Calculated properties

| Crystal | Space group | Case | Functional | Remark | Result | experiment |
|---|---|---|---|---|---|---|
| Sn substituting for Ga at the Au(001)/GaAs(001) interface | - | sheet concentration of 1.56×10¹⁴ atoms/cm² | HSE06 | the reference site may not be converged; a lone dopant may differ; an idealized interface; the same calculation in r2SCAN failed its lab check on Si and Ge | E_seg (relative to bulk GaAs) -1.36 eV | - |
| P4_2/mnm IrO2(110)/Fm-3m NdTe(100) stack | - | - | r2SCAN+rVV10 | - | work of separation 3.35 J/m²; shortest interatomic distance across the interface 2.35 Å; contact potential 2.95 eV | - |
| Sr3YIrO6 | R-3c | - | r²SCAN | - | computed energy gap 2.80 eV | - |
| CaMg2(SO4)3 | P63/m | - | r2SCAN shifted to the HSE06 gap | - | direct absorption edge (α = 1 μm⁻¹) 8.32 eV; computed offset of the absorption onset above the band gap 0.48 eV; direct absorption edge (α = 10 μm⁻¹) 9.07 eV; α at 589 nm (direct transitions only) 0.00 per μm; η_max of an ideal 0.5 μm thick solar cell (direct transitions only) 0.0 % | - |
| (001)-oriented orthorhombic GdRhSi surface | Pnma, orthorhombic | top layer a half layer of Si, then a half layer of Rh, a half layer of Rh, a half layer of Si and Gd | r²SCAN | - | specific surface energy 1.61 J/m² | - |
| rhombohedral BiSb (bismuth antimonide) | R3m, rhombohedral | - | HSE06 | - | computed E_g (direct) 0.45 eV; computed band gap with SOC 0.00 eV | - |
| triclinic C24H26Br2Si2 | P-1, triclinic | - | r2SCAN+rVV10 | - | Bader partial charge averaged over Si sites 2.96 e; Bader partial charge averaged over C sites -0.28 e; Bader partial charge averaged over Br sites -0.10 e | - |
| orthorhombic Ag2GeSTe2 | Cmc2_1, orthorhombic | - | HSE06 with spin-orbit coupling | - | difference between the direct and fundamental band gaps (HSE06+SOC) 0.16 eV; spin–orbit lowering of the HSE06 gap E_g 0.06 eV | - |
| Cd4TeS3 | R3m | - | r2SCAN with spin–orbit coupling | The undoped crystal's own electrons and holes change the coefficient by 10 μV/K or more up to 10¹⁹ per cm³ at 300 K, up to 10¹⁹ at 600 K and up to 10²⁰ at 900 K, and the second set's often at heavier doping and lower temperature too. Those values, of which some even have their sign reversed, hang on the gap, and on giving electrons and holes the same relaxation time. r2SCAN usually makes a gap too narrow. HSE06 gives these bands a gap of 0.37 eV | thermoelectric power of the undoped crystal parallel to the a axis at 600 K 0 μV/K; thermoelectric power of the undoped crystal parallel to the a axis at 900 K -14 μV/K; undoped c-axis Seebeck coefficient at room temperature -187 μV/K; undoped c-axis Seebeck coefficient at 600 K -191 μV/K; undoped c-axis Seebeck coefficient at 900 K -191 μV/K | - |
| FeCo2Si6 | I4/mmm | - | r²SCAN | - | E_f -0.29 eV per atom | - |
| monoclinic FMn2N | C2/m, monoclinic | - | r²SCAN | - | largest atom-resolved magnetic moment 3.85 μB; saturation magnetization 0.00 T; magnitude of the spin polarization at the Fermi level 0.00 % | - |
| delafossite cuprous ferrite | - | - | r2SCAN+U+rVV10 | - | largest atom-resolved magnetic moment 4.00 μB; saturation magnetization 0.00 T; FM stabilisation energy against the most favourable competing order -11 meV per magnetic atom | ordered moment 4.4 μB (for Fe, by neutron diffraction), saturation moment per atom 1.25 μB (delafossite, rhombohedral, powder, in a saturating field, 8 K, pulsed-field magnetization) |
| orthorhombic GaNi2Sc2 | Cmmm, orthorhombic | - | r²SCAN | - | absolute value of the nuclear quadrupole coupling constant of nickel 22.7 MHz; highest Ni NQR frequency 12.7 MHz; zz component of the Ga electric-field-gradient tensor in its principal axis system -9.83 ×10²¹ V/m²; Ga-site field-gradient asymmetry parameter 0.28; absolute value of the nuclear quadrupole coupling constant of gallium 40.6 MHz; highest Ga NQR frequency 20.6 MHz | - |
| triclinic As2PtSi3 | P1, triclinic | - | r²SCAN | - | E_f -0.33 eV per atom | - |
| monoclinic LaRuY3 | Cm, monoclinic | - | r²SCAN | - | La 5d electron count per atom (filled states) 2.4; La 5d-band center vs. E_F (occupied states) -1.49 eV; La 4f electron count per atom (filled states) 0.2; La 4f-band center vs. E_F (occupied states) -1.30 eV; Y 4d electron count per atom (filled states) 1.9; Y 4d-band center vs. E_F (occupied states) -1.34 eV | - |
| tetragonal Au2MnRh | P4/mmm, tetragonal | - | r²SCAN | - | plasma energy 4.69 eV; RMS Fermi velocity 4.95 ×10⁵ m/s; bulk resistivity × electron mean free path 11.8 ×10⁻¹⁶ Ω m²; smallest intraband plasma frequency 4.41 eV; highest plasma frequency ω_p in any direction 4.83 eV; figure of merit ρλ along the optimal transport axis 11.5 ×10⁻¹⁶ Ω m² | - |
| hexagonal CaGaSn | P6_3/mmc, hexagonal | - | HSE06 with spin–orbit coupling | - | S (undoped, 300 K) -12 μV/K; S (undoped, 600 K) -24 μV/K; S (undoped, 900 K) -34 μV/K | - |
| BaLaNi4Si2 | P-6m2 | - | r²SCAN | - | hyperbolic spectral bandwidth Δ(ħω) 0.26 eV; average interband contribution to Im(ε) in the 800–2500 nm range 18 | - |
| cubic Al2CoIr | Fm-3m, cubic | - | r²SCAN | - | CIELAB lightness L* 75 | - |
| cubic AgCl6Fr2In | Fm-3m, cubic | - | r²SCAN | - | relative permittivity ε_r (electronic contribution, averaged over directions) 3.444; direction-averaged n(0) 1.856; n_e − n_o 0.000 | - |
| orthorhombic ordered Mg0.4Cd0.6O | Imm2, orthorhombic | - | r²SCAN | doubtful | relative permittivity ε_r (electronic contribution, averaged over directions) 4.345; direction-averaged n(0) 2.084 | - |
| rhombohedral Ca3N8Ta3W | R-3m, rhombohedral | C_{N} (6-fold site), substituted fraction x = 1/16 | HSE06 | - | electronic density of states near the Fermi level (within about 0.4 eV) 0.282 states/eV per atom | - |
| Re(0001) on V2O5(001) (shcherbinaite structure) | - | - | r2SCAN+rVV10 with HSE06 band edges | the interface didn't stay intact | Schottky barrier Φ_n 0.22 eV | - |
| pyrite-type CdS2 | Pa-3, cubic | - | perturbation theory (r2SCAN) | - | high-frequency dielectric constant ε_∞ used in the AMSET calculation 6.6 | - |